Calculations on holes in Mg5Se4S (Immm) with HSE06 with spin–orbit coupling yield a Seebeck coefficient at 900 K (doping 1e+18 per cm³) of 677 μV/K, a Seebeck coefficient at 900 K (doping 1e+19 per cm³) of 480 μV/K, a Seebeck coefficient at 900 K (doping 1e+20 per cm³) of 288 μV/K and a Seebeck coefficient at 900 K (doping 1e+21 per cm³) of 140 μV/K.
With r2SCAN meta-GGA, we obtain for Ge3AsP2 (C2/m) a shear modulus of 19 GPa and a Young's modulus of 46 GPa.
With r2SCAN meta-GGA, we obtain for Ca₄AgAu₃ (I4/mmm) a plasma frequency of 6.07 eV, a rms Fermi velocity of 7.00 ×10⁵ m/s, a resistivity times mean free path of 10.2 ×10⁻¹⁶ Ω m², a lowest plasma frequency of 5.97 eV, a highest plasma frequency of 6.12 eV and a resistivity times mean free path along best axis of 9.99 ×10⁻¹⁶ Ω m².
Calculations on Li4TaO4 (I4/m) with r2SCAN meta-GGA yield a states at Fermi level with spin-orbit coupling of 0.03 per eV per atom and a cohesive energy with spin-orbit coupling of 5.17 eV/atom.
With r2SCAN+rVV10, we obtain for P42/nmc ZrO2(001) on Pnma NiSi(001) (remark: an idealized interface; this method failed its lab check) an inverse interface capacitance with relaxed ions of -0.9 m²/F and an added equivalent oxide thickness with relaxed ions of -0.3 Å.
When AgGaS2 (I-42d) is measured, the volume is 21.30 Å³/atom (diffraction). With r2SCAN+rVV10, we obtain for AgGaS₂ (P3m1) a volume of 18.6 Å³ per atom.
With r2SCAN+rVV10, we obtain for K2TlSnBr6 (P21/c) a states at the Fermi level of 0.17 per eV per atom.
Calculations on La6RuRhIn2 (R-3) with r2SCAN meta-GGA yield a calculated band gap of 0.00 eV.